Within r2SCAN, CsCl-type MgLa is found to have a volume of 31.6 Å³ per atom. As measured, MgLa (Pm-3m) has a volume of 31.05 Å³/atom (diffraction).
Within r2SCAN+D4, triclinic I6BrCl (space group P-1) is found to have a volume of 41.0 Å³ per atom.
Within r2SCAN+rVV10, cubic BaPdGe (space group P2_13) is found to have a volume of 25.9 Å³ per atom.
spinel dicobalt titanate (space group Fd-3m) was studied in r2SCAN+rVV10, where its volume equals 10.5 Å³ per atom.